First-principles data

With HSEsol+SOC, we obtain for InSnSb (space group P3m1, #156) a mean atomic volume of 28 Å³ per atom.
With r²SCAN, we obtain for NaMg₂Nb₃WRu (space group P4/nmm, #129) a mean atomic volume of 20 Å³ per atom.
Calculations on RhCu₂In (space group P4/mmm, #123) (uniaxial [001] strain of +1.2%) with TM yield a mean atomic volume of 14 Å³ per atom.
In experiments on YN (Fm-3m), the volume is 14.65 Å³/atom (diffraction). With GGA-PBEsol, we obtain for YN (yttrium(III) nitride) (space group P6₃/mmc, #194) a mean atomic volume of 17 Å³ per atom.
Calculations on NiRhAl₂ (space group P4/mmm, #123) with r²SCAN yield a mean atomic volume of 13 Å³ per atom.
Experiment gives NaAsS2 (P21/c) a volume of 23.00 Å³/atom (diffraction). With PET-MAD-S 1.6 (machine-learned potential), we obtain for NaAsS₂ (space group C2/c, #15) a mean atomic volume of 23 Å³ per atom.
With r2SCAN+rVV10, we obtain for Hf₃TiGe₇TcF₃₂ (space group Cm, #8) a mean atomic volume of 15 Å³ per atom.
Calculations on C₄H₆N₂Te₃ (space group P2₁/c, #14) with rVV10 yield a mean atomic volume of 16 Å³ per atom.
With r²SCAN, we obtain for SrFe2AsP (space group I4mm) a mean atomic volume of 19 Å³ per atom.
Measurements on GeO2 (P3121) find a volume of 13.54 Å³/atom (298 K, diffraction). With HSE, we obtain for alpha-quartz GeO2 (space group P3121) a mean atomic volume of 14 Å³ per atom.
Calculations on Hf₂TiNi₂Pd₂As₄ (space group Pm, #6) with r²SCAN yield a mean atomic volume of 16 Å³ per atom.
Calculations on Zr₂PdAu₃ (space group P4mm, #99) with r²SCAN yield a mean atomic volume of 18 Å³ per atom.
Calculations on TlTaNb₁₂O₃₃ (space group Pmmm, #47) with r²SCAN yield a mean atomic volume of 15 Å³ per atom.
Calculations on Mo₂RhPt (space group Pmmm, #47) with GGA-PBEsol yield a mean atomic volume of 15 Å³ per atom.
With r²SCAN, we obtain for BaYCuSe₃ (space group P2₁/m, #11) a mean atomic volume of 27 Å³ per atom.
With OFR2, we obtain for β-niobium subnitride a mean atomic volume of 13 Å³ per atom.
With r2SCAN+rVV10, we obtain for Rb2ZrTe3 (space group P21/c) a mean atomic volume of 38 Å³ per atom.
In the lab, NaBr (Fm-3m) shows a volume of 26.65 Å³/atom (305 K, diffraction). With r²SCAN, we obtain for rock-salt sodium bromide (space group Fm3̄m, #225) a mean atomic volume of 26 Å³ per atom.
Calculations on ScGaAl (space group P4/nmm, #129) with r²SCAN yield a mean atomic volume of 18 Å³ per atom.
With r²SCAN, we obtain for chalcopyrite ZnSiSb₂ ((100) plane strained biaxially by +0.5%) a mean atomic volume of 28 Å³ per atom.
With r²SCAN, we obtain for Bi₂ScIrO₈ (space group Cmmm, #65) a mean atomic volume of 13 Å³ per atom.
Experimentally, unstrained SiO2 (P3221) has a volume of 12.57 Å³/atom (diffraction). With GGA-PBEsol, we obtain for beta-cristobalite silicon(IV) oxide (space group I4̄2d, #122) ((100) plane strained biaxially by +1.5%) a mean atomic volume of 16 Å³ per atom.
With r2SCAN+U, we obtain for Cu₉(PO₄)₈ (space group P1̄, #2) a mean atomic volume of 12 Å³ per atom.
Calculations on TiNbIr2SiGe (space group P3m1) (1 + 1 superlattice) with GGA-PBEsol yield a mean atomic volume of 15 Å³ per atom.